Calculated properties

hexagonal diamond elemental silicon, (0001) in-plane biaxial strain of -0.75% by LDA => computed band gap 0.28 eV [observed: unstrained Si (4-layer polytype, P63/mmc): band gap = 1.2 eV (optical transmission)]
HfAlTe3 in R-3 by HSE06+D3 => computed band gap 0.63 eV
InKSe2 in C2/c, lattice parameters and atomic positions from r2SCAN+rVV10 by DD-r2SCANH with spin-orbit coupling => computed band gap 3.16 eV [observed: InKSe2 (C2/c): optical gap = 2.71 eV (at an unstated temperature, from a Tauc plot of absorption, on a film)]
HfZrPd2Sn2 in Pm by HSE => computed band gap 0.61 eV
Ir2Ru6Cr in C2/m by HSE => computed band gap 0.00 eV
defect chalcopyrite cadmium selenogallate by GW (G0W0 from r2SCAN) => computed band gap 2.80 eV [observed: band gap = 2.43 eV (single crystal, photoelectric measurements)]
Ni2Te3 in R-3c by r²SCAN => computed band gap 0.00 eV
monoclinic L-histidine (C6H9N3O2) by HSE12s => computed band gap 5.52 eV
SnFeBa2O6 in Fm-3m by HSE => computed band gap 0.00 eV
TaCs3S4 in Pnma by HSE => computed band gap 3.93 eV
Ir3RuSc4 in I4/mmm by GGA-PBEsol => computed band gap 0.00 eV
Zn2SrK2S4 in C2/m by evGW@r2SCAN => computed band gap 4.37 eV
germanium carbide in P42/mnm, lattice parameters set to SiC values by HSE => computed band gap 2.93 eV
Sn4HfSe10 in P-3m1, (0001) in-plane biaxial strain of -1.5% by HSE06@PBE => computed band gap 1.10 eV
Mn3Cu2Sr4O8Se2 in I4/mmm by HSE => computed band gap 0.00 eV
IrPu3Rb2O12 in C2 by HSE => computed band gap 0.82 eV
Ba4N2ClF in R-3m by r2SCAN+rVV10 => computed band gap 1.14 eV
Ca3BaO4 in Cmmm, under 3 GPa pressure by HSE => computed band gap 4.28 eV
Co3Ag3Sn2 in P-4m2 by HISS => computed band gap 0.00 eV
NiPSiO in Pmc21 by PBEsol+DMFT => computed band gap 0.00 eV
AlCoY in P-62m by r²SCAN => computed band gap 0.00 eV
NpAc2K3S6 in C2/m by HSE => computed band gap 2.31 eV
AlZnPSe in R3m by HSE => computed band gap 2.55 eV
ScMn2Tl3Te6 in C2/m by HSE => computed band gap 0.00 eV